Simulation summary

| crystal | space group | system | functional | remark | result | experiment |
|---|---|---|---|---|---|---|
| Mn₂ScInO₆ | R3 | - | r2SCAN+U | - | elastic tensor component C15 -2.1 GPa | - |
| Sr₂Mg₁₂Ag₅ | R3̄m | - | r²SCAN | - | R at λ = 450 nm 71 %; R at λ = 550 nm 72 %; R at λ = 633 nm 72 %; R at λ = 650 nm 72 % | - |
| YCo₂Ni₂Sn | Cmmm | - | rVV10 | - | total magnetic moment per atom 0.33 μ_B/atom | - |
| double perovskite Sr₂InTaO₆ | - | fluorine-for-oxygen substitution (F_{O}), crystallographic site 4e, x/a = 0.19, y/b = 0.02, z/c = 0.26 | r2SCAN with HSE06 band edges | further charges may be stable | trap level Et − Ev (1+/0) 4.89 eV; trap depth Ec − Et (1+/0) 0.95 eV; trap level Et − Ev (0/1-) 5.06 eV; trap depth Ec − Et (0/1-) 0.78 eV | - |
| FeNiRh₄Ga₂ | P4/mmm | - | r²SCAN | - | avg. Im ε_inter for λ from 800 to 2500 nm 22 | - |
| Ba6Rh2PtAg | R3 | - | r²SCAN | - | electric field gradient Vzz at Ag -4.62 ×10²¹ V/m²; asymmetry parameter of the electric field gradient at Ag 0.00 | - |
| Sr₂NiPtIn₄ | Amm2 | - | r²SCAN | - | electric field gradient Vzz at Ni -2.08 ×10²¹ V/m²; magnitude of e²qQ/h at the Ni site 8.16 MHz; highest pure quadrupole resonance frequency of nickel 4.09 MHz | - |
| PrAgAl₃ | I4mm | - | PBEsol+SOC | - | average DOS within approximately ±0.2 eV of the Fermi level 1.789 states/eV per atom; largest local spin magnetic moment μ_spin 1.939 μB; magnitude of the largest atomic orbital magnetic moment 1.574 μB | - |
| bytízite (Cu₃SbSe₃) | - | - | r2SCANh | - | calculated smallest direct gap 1.56 eV; calculated fundamental gap including spin–orbit effects 1.32 eV; mass per unit volume 6.26 g/cm^3; energy above the convex hull of competing phases 8 meV atom⁻¹ | band gap = 0.95 eV (powder, 295 K, optical absorption edge) |
| GaAsSeS₃ | P1 | at T = 600 K | r2SCAN+rVV10 | - | force from third-order IFCs as % of that from second-order IFCs at classical thermal displacements 24; percent of heat-carrying phonon scattering due to four-phonon processes 21; tunnelling contribution as a percentage of thermal conductivity 5 | - |
| Eu₂TeBr₂ | R3̄m | - | r2SCAN+rVV10 | - | average volume per atom 35.1 Å³ per atom | - |
| Zr8Si | I4/mmm | - | PET-OMat-S (machine-learned potential) | - | Voigt–Reuss–Hill shear modulus 32.66 GPa; VRH Young's modulus 87.86 GPa; elastic stiffness constant C11 135.9 GPa; elastic stiffness constant C12 73.23 GPa; elastic stiffness constant C13 80.87 GPa; elastic stiffness constant C33 111.6 GPa | - |
| Hf3S2Se2Te2 | P3m1 | - | HSE06+D3(BJ) | - | average DOS within approximately ±0.2 eV of the Fermi level 0.084 states/eV per atom | - |
| Zr2TaNbO8F2 | P2 | +1.5% biaxial strain in the (001) plane | LDA | - | calculated band gap 3.19 eV | - |
| W(110)/ScN(001) | - | - | r2SCAN+rVV10 | this method failed its lab check | work of separation (WoS) 2.38 J m-2; work of adhesion (limited to the metal's work of cohesion) 2.38 J m-2; contact angle 113 degrees | - |
| Sc₃In₃Sn₂GeAl₃ | P1̄ | - | r²SCAN | - | average volume per atom 20.6 Å³ per atom | - |